Calculated properties

Compound	Symmetry	System	experimental value	Theory	Remark	Result
2H-copper aluminum oxide	-	under +2.25% shear between [1-100] and [0001]	-	TASK	-	theoretical smallest direct gap 3.249 eV
BiTeCl	-	sheet	-	LDA	-	theoretical smallest direct gap 1.744 eV
Cd5 S2 Te4 Zn1	Cm	-	-	HSE06	-	theoretical smallest direct gap 1.393 eV
Cd2 S1 Se1	I-42d	-	-	N12	-	theoretical smallest direct gap 0.934 eV
Ca1 Cd2 Te4 Zn1	R3m	-	-	PBEsol	-	theoretical smallest direct gap 0.834 eV
zinc-blende ZnS	F-43m	-2% biaxial strain in the (111) plane	unstrained ZnS (sphalerite, F-43m): band gap 3.6 eV (at Γ)	WC	-	theoretical smallest direct gap 2.017 eV
3R-tungsten diselenide	-	-	WSe2 (2H, P63/mmc): smallest direct gap 1.73 eV	HSE06+D3(BJ)	-	theoretical smallest direct gap 2.273 eV
La4Ti3O12	R-3	-	band gap 3.95 eV (powder, diffuse reflectance onset)	PBE0	-	theoretical smallest direct gap 5.364 eV
Bi4Sb2S3	P-3m1	+1.5% biaxial strain in the (0001) plane	-	GLLB-SC	doubtful: the k-points may have missed a band edge, or a crossing of bands	theoretical smallest direct gap 1.162 eV
C6H6BFO2	P2_1/c	biaxial ε∥ = +1%, (010) plane	-	RS-DDH	-	theoretical smallest direct gap 6.659 eV
corundum-type Mg4Ta2O9	P-3c1	biaxial ε∥ = +1%, (11-20) plane	-	HSEsol	-	theoretical smallest direct gap 5.843 eV
Pb4 S1 Se2 Te1	R3m	at a pressure of 6 GPa	-	r2SCAN+rVV10	-	theoretical smallest direct gap 0.363 eV
Se3Te2	Cc	+3.6% biaxial strain in the (001) plane, other dimensions held	Te0.4Se0.6 (alloy, P3121): band gap 1.25 eV (film, transmittance and reflectance)	r2SCAN+D3(BJ)	-	theoretical smallest direct gap 1.243 eV
CuBS2	I-42d	+2.25% shear strain between [110] and [001]	unstrained CuBS2 (I-42d): band gap 3.61 eV (powder, UV-Vis diffuse reflectance)	HSE06	-	theoretical smallest direct gap 2.758 eV; energy relative to the unstrained cell 1.860 meV/atom; shear stress 1.880 GPa
Ag2 K1 Rb1 Se2	P4mm	-	-	HSE06	-	theoretical smallest direct gap 1.410 eV
β-gallium telluride	-	under +3.6% shear between [11-20] and [1-100]	GaTe (P63/mmc): smallest direct gap 1.45 eV (film, optical transmission)	rMS-RPBEl	-	theoretical smallest direct gap 0.896 eV